{"compound": "NiY3Si3", "space_group": "No. 44", "method": "DFT (r2SCAN)", "energy above hull [meV/atom]": 52, "cohesive energy [eV/atom]": 5.28, "states at Fermi level [per eV per atom]": 0.53, "unenhanced Sommerfeld coefficient [mJ/(mol K²)]": 8.75, "density [g/cm³]": 4.77}
{"compound": "InAu2Sr", "space_group": "No. 166", "method": "DFT (r2SCAN)", "energy above hull [meV/atom]": 65, "cohesive energy [eV/atom]": 3.39, "states at Fermi level [per eV per atom]": 0.42, "unenhanced Sommerfeld coefficient [mJ/(mol K²)]": 4.00, "density [g/cm³]": 9.76, "formation energy with spin-orbit coupling [eV/atom]": -0.633}
{"compound": "GaZn3Ir2Fe4Ru2Ti4", "space_group": "No. 42", "system": "external pressure of 6 GPa", "method": "PBEsol+DMFT", "electronic heat capacity coefficient γ [mJ/(mol K²)]": 112.48}
{"compound": "MgMoCu2", "space_group": "P4/mmm", "method": "DFT-PBEsol", "lowest optical phonon at the zone centre (negative if imaginary) [cm⁻¹]": 140.7, "mean linear thermal expansion coefficient at 300 K [10⁻⁶/K]": 14.38, "mean Grüneisen parameter at 300 K": 2.038, "heat capacity at constant pressure at 300 K [J/(mol K)]": 96.64, "entropy at 298.15 K [J/(mol K)]": 127.44}
{"compound": "titanite-type AlCaSiO4F", "method": "DFT (r2SCAN)", "vibrational entropy (50 K) [J/(mol K)]": 4.0, "vibrational entropy (100 K) [J/(mol K)]": 20.0, "vibrational entropy (200 K) [J/(mol K)]": 67.2, "vibrational entropy (298 K) [J/(mol K)]": 114.4, "vibrational entropy (600 K) [J/(mol K)]": 224.8, "vibrational entropy (1000 K) [J/(mol K)]": 319.2, "experimental value": "standard entropy 115.4 J/(mol K) (298.15 K, relaxation calorimetry and DSC)"}
{"compound": "W5Ti2", "space_group": "No. 166", "method": "PBEsol+DMFT", "electronic heat capacity coefficient γ [mJ/(mol K²)]": 13.902}
{"compound": "AuBr2", "space_group": "P-1", "system": "temperature: 300", "method": "self-consistent phonons (a learned potential corrected by r2SCAN+rVV10, on DFT's structure as the potential relaxed it when warm)", "lowest static frequency in the superlattice at 300 K by SCPH in a potential corrected to r2SCAN [cm⁻¹]": 10, "static frequency of the softest mode that doubles the cell at 300 K by SCPH in a potential corrected to r2SCAN [cm⁻¹]": 10, "static frequency of the lowest optical mode at Γ at 300 K by SCPH in a potential corrected to r2SCAN [cm⁻¹]": 22, "anharmonicity σ, with zero-point motion, at 300 K by SCPH in a potential corrected to r2SCAN": 0.30, "vibrational free energy at 300 K by SCPH in a potential corrected to r2SCAN [meV per atom]": -67.0, "vibrational entropy at 300 K by SCPH in a potential corrected to r2SCAN [J/(mol K)]": 142.8}
{"compound": "Pt5MgAs", "space_group": "No. 123", "method": "DFT (r2SCAN)", "isochoric heat capacity (50 K) [J/(mol K)]": 65.1, "isochoric heat capacity (100 K) [J/(mol K)]": 121.8, "isochoric heat capacity (200 K) [J/(mol K)]": 157.5, "isochoric heat capacity (298 K) [J/(mol K)]": 166.6, "isochoric heat capacity (600 K) [J/(mol K)]": 172.2, "isochoric heat capacity (1000 K) [J/(mol K)]": 173.6}
{"compound": "RuCoSrO6", "space_group": "No. 149", "method": "r2SCAN+U", "vibrational entropy (50 K) [J/(mol K)]": 14.4, "vibrational entropy (100 K) [J/(mol K)]": 45.0, "vibrational entropy (200 K) [J/(mol K)]": 110.7, "vibrational entropy (298 K) [J/(mol K)]": 170.1, "vibrational entropy (600 K) [J/(mol K)]": 302.4, "vibrational entropy (1000 K) [J/(mol K)]": 410.4}
{"compound": "ordered Ba0.5Sr0.5AgSF", "space_group": "No. 99", "method": "DFT (r2SCAN)", "isochoric heat capacity (50 K) [J/(mol K)]": 36.0, "isochoric heat capacity (100 K) [J/(mol K)]": 66.4, "isochoric heat capacity (200 K) [J/(mol K)]": 88.0, "isochoric heat capacity (298 K) [J/(mol K)]": 94.0, "isochoric heat capacity (600 K) [J/(mol K)]": 98.4, "isochoric heat capacity (1000 K) [J/(mol K)]": 99.2}
{"compound": "ScNi4Zn", "space_group": "F-43m", "system": "-0.75% biaxial strain in the (001) plane", "method": "PBEsol+DMFT", "electronic heat capacity coefficient γ [mJ/(mol K²)]": 12.180}
{"compound": "C40 molybdenum disilicide (MoSi2)", "method": "DFT (r2SCAN)", "isochoric heat capacity (50 K) [J/(mol K)]": 4.2, "isochoric heat capacity (100 K) [J/(mol K)]": 23.4, "isochoric heat capacity (200 K) [J/(mol K)]": 52.2, "isochoric heat capacity (298 K) [J/(mol K)]": 63.0, "isochoric heat capacity (600 K) [J/(mol K)]": 71.7, "isochoric heat capacity (1000 K) [J/(mol K)]": 73.5, "experimental value": "MoSi2 (I4/mmm): heat capacity 64.14 J/(mol K) (300 K)"}
{"compound": "ZrAm6O12", "space_group": "No. 148", "method": "DFT (r2SCAN)", "energy above hull [meV/atom]": 0.0, "cohesive energy [eV/atom]": 6.13, "states at Fermi level [per eV per atom]": 0.55, "unenhanced Sommerfeld coefficient [mJ/(mol K²)]": 24.5, "density [g/cm³]": 10.42, "formation energy with spin-orbit coupling [eV/atom]": -3.389}
{"compound": "Pd3Mg2Sc3", "space_group": "No. 193", "method": "r2SCAN, harmonic, at constant volume", "harmonic heat capacity at 298 K by r2SCAN [J/(mol K)]": 188.0}
{"compound": "SnIrCoMg", "space_group": "No. 216", "system": "+1.5% (110) biaxial strain", "method": "PBEsol+DMFT", "electronic heat capacity coefficient γ [mJ/(mol K²)]": 12.276}
{"compound": "Al2Ni4Y2La", "space_group": "No. 12", "method": "DFT (r2SCAN)", "energy above hull [meV/atom]": 0.0, "cohesive energy [eV/atom]": 4.74, "states at Fermi level [per eV per atom]": 0.67, "unenhanced Sommerfeld coefficient [mJ/(mol K²)]": 14.31, "density [g/cm³]": 6.01}
{"compound": "HoPtGa", "space_group": "Pnma", "method": "DFT (r2SCAN)", "remark": "4f levels left out", "energy above hull [meV/atom]": 0.0, "states at Fermi level [per eV per atom]": 0.48, "unenhanced Sommerfeld coefficient [mJ/(mol K²)]": 3.36, "density [g/cm³]": 12.46, "formation energy with spin-orbit coupling [eV/atom]": -1.215}
{"compound": "Ru2LaSrGe2", "space_group": "No. 99", "method": "DFT (r2SCAN)", "energy above hull [meV/atom]": 28, "cohesive energy [eV/atom]": 4.97, "states at Fermi level [per eV per atom]": 0.69, "unenhanced Sommerfeld coefficient [mJ/(mol K²)]": 9.72, "density [g/cm³]": 6.98}
{"compound": "bandylite (CuBO4H4Cl)", "method": "DFT (r2SCAN)", "vibrational entropy (50 K) [J/(mol K)]": 11, "vibrational entropy (100 K) [J/(mol K)]": 40, "vibrational entropy (200 K) [J/(mol K)]": 98, "vibrational entropy (298 K) [J/(mol K)]": 148, "vibrational entropy (600 K) [J/(mol K)]": 271, "vibrational entropy (1000 K) [J/(mol K)]": 381}
{"compound": "RbCdN3O6", "space_group": "No. 146", "method": "DFT (r2SCAN)", "isochoric heat capacity (50 K) [J/(mol K)]": 72, "isochoric heat capacity (100 K) [J/(mol K)]": 132, "isochoric heat capacity (200 K) [J/(mol K)]": 176, "isochoric heat capacity (298 K) [J/(mol K)]": 197, "isochoric heat capacity (600 K) [J/(mol K)]": 236, "isochoric heat capacity (1000 K) [J/(mol K)]": 257}
{"compound": "NbCrMo2N4", "space_group": "No. 164", "method": "PBEsol+DMFT", "electronic heat capacity coefficient γ [mJ/(mol K²)]": 18.144}
{"compound": "InPd2Zr3", "space_group": "No. 123", "method": "PBEsol+DMFT", "electronic heat capacity coefficient γ [mJ/(mol K²)]": 10.992}
{"compound": "Al2CuCo3", "space_group": "No. 99", "method": "PBEsol+DMFT", "electronic heat capacity coefficient γ [mJ/(mol K²)]": 41.268}
{"compound": "CmPdBi", "space_group": "F-43m", "method": "r2SCAN+rVV10", "energy above hull [meV/atom]": 0.0, "cohesive energy [eV/atom]": 4.64, "states at Fermi level [per eV per atom]": 0.003, "unenhanced Sommerfeld coefficient [×10⁻⁴ k_B/K per atom]": 0.008, "density [g/cm³]": 12.17, "net moment [μB per formula unit]": 0.00}
{"compound": "AlV", "space_group": "No. 65", "method": "PBEsol+DMFT", "electronic heat capacity coefficient γ [mJ/(mol K²)]": 3.654}
{"compound": "Ag3Te2", "space_group": "No. 113", "method": "r2SCAN+rVV10, harmonic", "top of the phonon spectrum by r2SCAN [cm⁻¹]": 159, "vibrational entropy at 298 K by r2SCAN [J/(mol K)]": 239.0, "most imaginary phonon (negative, or 0 if there is none) by r2SCAN [cm⁻¹]": 0, "root-mean-square displacement of Ag along one axis at 0 K by r2SCAN [Å]": 0.0474, "mean frequency of Ag's vibrations by r2SCAN [cm⁻¹]": 90, "mean force constant of Ag by r2SCAN [N/m]": 61}
{"compound": "CaAl2Se4", "space_group": "Cccm", "method": "r2SCAN+rVV10", "isochoric heat capacity (50 K) [J/(mol K)]": 53.9, "isochoric heat capacity (100 K) [J/(mol K)]": 103.6, "isochoric heat capacity (200 K) [J/(mol K)]": 145.6, "isochoric heat capacity (298 K) [J/(mol K)]": 159.6, "isochoric heat capacity (600 K) [J/(mol K)]": 170.8, "isochoric heat capacity (1000 K) [J/(mol K)]": 172.9}
{"compound": "Sn3Nb12As", "space_group": "No. 47", "method": "DFT (r2SCAN)", "energy above hull [meV/atom]": 26, "cohesive energy [eV/atom]": 5.89, "states at Fermi level [per eV per atom]": 1.20, "unenhanced Sommerfeld coefficient [mJ/(mol K²)]": 45.4, "density [g/cm³]": 8.81, "formation energy with spin-orbit coupling [eV/atom]": -0.272}
{"compound": "Al4Zr3C6", "space_group": "No. 166", "method": "DFT (r2SCAN)", "isochoric heat capacity (50 K) [J/(mol K)]": 14, "isochoric heat capacity (100 K) [J/(mol K)]": 69, "isochoric heat capacity (200 K) [J/(mol K)]": 168, "isochoric heat capacity (298 K) [J/(mol K)]": 228, "isochoric heat capacity (600 K) [J/(mol K)]": 294, "isochoric heat capacity (1000 K) [J/(mol K)]": 312}
{"compound": "Sn2Ru", "space_group": "No. 140", "method": "PBEsol+DMFT", "electronic heat capacity coefficient γ [mJ/(mol K²)]": 5.307}
{"compound": "RuLuAsO", "space_group": "No. 129", "method": "DFT (r2SCAN)", "energy above hull [meV/atom]": 17, "cohesive energy [eV/atom]": 6.07, "states at Fermi level [per eV per atom]": 0.23, "unenhanced Sommerfeld coefficient [mJ/(mol K²)]": 2.20, "density [g/cm³]": 9.70}
{"compound": "VSe2", "space_group": "R3m", "system": "at 2 GPa", "method": "PBEsol+DMFT", "electronic heat capacity coefficient γ [mJ/(mol K²)]": 13.638}